AuBa2As in Fm-3m, cubic by r2SCAN with spin–orbit coupling (remark: The undoped crystal's own electrons and holes change the coefficient by 10 μV/K or more up to 10¹⁸ per cm³ at 600 K and up to 10¹⁹ at 900 K, and the second set's often at heavier doping and lower temperature too. Those values hang on the gap, and on giving electrons and holes the same relaxation time. r2SCAN usually makes a gap too narrow. HSE06 gives these bands a gap of 0.86 eV) -> equilibrium electron-hole pair density of the undoped crystal at 600 K 5.9e+16 cm^-3, equilibrium electron-hole pair density of the undoped crystal at 900 K 1.5e+18 cm^-3
CdO (100)/ZnSe (110) by r2SCAN+rVV10 -> work of separation W_sep 0.59 J/m^2, shortest interatomic distance across the interface 2.01 angstrom, interfacial dipole -1.60 eV
ZnRuFeMo in F-43m, cubic by r2SCAN meta-GGA -> B0 202 GPa
Ti2N2Se in P6_3/mmc, hexagonal by DFT (PBEsol) -> elastic stiffness c33 237.9 GPa, elastic stiffness c44 71.06 GPa, νH 0.323, longitudinal wave velocity of the polycrystalline aggregate 6.874 km/s, isotropic aggregate VS 3.516 km/s, Debye temperature (elastic) 505.1 K
MgZn3C4O12 in R-3, rhombohedral, T = 300 K by r2SCAN meta-GGA -> frequency below which phonons contribute 50% of κL 91 cm-1, frequency below which phonons contribute 90% of κL 233 cm-1
niobium dioxide in P2_1/c, monoclinic by r2SCAN meta-GGA -> B0 229 GPa [lab value: NbO2 (distorted rutile (alpha), I41/a): bulk modulus 236 GPa (single crystal, ultrasonic measurements)]
ScNiGe3 in Cmmm by r2SCAN meta-GGA -> imaginary dielectric function ε2 (interband only) at 0.5 eV 33, imaginary dielectric function ε2 (interband only) at 0.75 eV 25, imaginary dielectric function ε2 (interband only) at 1 eV 22, imaginary dielectric function ε2 (interband only) at 1.25 eV 29, imaginary dielectric function ε2 (interband only) at 1.5 eV 29, imaginary dielectric function ε2 (interband only) at 2 eV 26
potassium triniobate in Cmcm, orthorhombic by r2SCAN meta-GGA (remark: without LO-TO splitting) -> highest-frequency Γ mode without LO–TO splitting 993 cm-1
LaPtPdAu in Pmmm by HSE06 hybrid DFT -> calculated energy band gap 0.00 eV
CoTi4 in I4/m, tetragonal by r2SCAN meta-GGA -> formation enthalpy -0.12 eV atom⁻¹
CaRbBrCl2 in P4mm, tetragonal by HSE06 hybrid DFT -> calculated Eg (direct) 6.19 eV, calculated Eg (with SOC) 5.84 eV, calculated min. direct gap (incl. SOC) 6.07 eV
UCr2Ba4S9 in P321, trigonal by r2SCAN+rVV10 -> average Ba Bader charge 1.50 e, average Cr Bader charge 1.39 e, average U Bader charge 2.04 e, average S Bader charge -1.20 e
SnS2 on GaSe by HSE06 with r2SCAN's spin-orbit shift -> calculated band gap Eg of the bottom layer 2.98 eV, calculated band gap Eg of the top layer 2.46 eV
CdCeNa2Se4 in P2/m, monoclinic by r2SCAN+rVV10 shifted to the HSE06 gap -> index of refraction at 45° to the a-axis for a wavelength of 589 nm 2.86, refractive index (589 nm, 25° from c) 3.07, refractive index n along [010] at λ = 589 nm 3.00
4H-SiC in P63mc, Ga on Si's site next to P on C's site by HSE06 hybrid DFT (remark: at or just beyond a band edge in HSE06) -> trap level Et − Ev (0/+1) -0.07 eV, trap depth Ec − Et (0/+1) 3.21 eV
RhPdPt2 in P4/mmm by r2SCAN meta-GGA -> L* value 90, colour parameter a* -1, CIELAB b* 3, chroma (C*ab) 3
Sc5O2 in C2/c, monoclinic by DFT-LDA -> formation enthalpy -1.91 eV atom⁻¹
SnNi3Sb5 in P2/m, monoclinic by r2SCAN meta-GGA -> formation enthalpy -0.18 eV atom⁻¹
Ti (11-20)–single-layer phosphorene interface by r2SCAN+rVV10 with HSE06 band edges (remark: the sheet didn't stay whole; this method failed a lab check: a barrier's change between two contacts, against spectra) -> n-SBH 1.404 eV, p-SBH 0.113 eV
KTl3Br6 in P21/c by r2SCAN+rVV10 -> calculated Eg (direct) 1.75 eV, calculated Eg (with SOC) 1.69 eV
VZr6Sb2 in P-62m, hexagonal by r2SCAN meta-GGA -> Zr 4d electron count per atom (filled states) 3.1, band center ε_4d − EF of occupied Zr states -1.67 eV, V 3d electron count per atom (filled states) 3.9, band center ε_3d − EF of occupied V states -1.50 eV, Sb 5s electron count per atom (filled states) 1.5, band center ε_5s − EF of occupied Sb states -10.26 eV
Cr3O6H in Cm, monoclinic by HSE06 hybrid DFT -> calculated energy band gap 0.29 eV
Ga2Ca8Ge in C2/m, monoclinic by r2SCAN meta-GGA -> Ge 4p electron count per atom (filled states) 4.3, band center ε_4p − EF of occupied Ge states -1.92 eV
C23H14O in P-1, triclinic by r2SCAN+rVV10 -> average C Bader charge 0.02 e, average H Bader charge 0.06 e, average O Bader charge -1.18 e